When MgZn2O3 (alloy, P63mc) is measured, the band gap is 3.99 eV (film, optical transmission). MgZn₂O₃ (I4̄m2) (pressure: 4 GPa) was studied in AM05, where its computed minimum direct band gap equals 1.616 eV.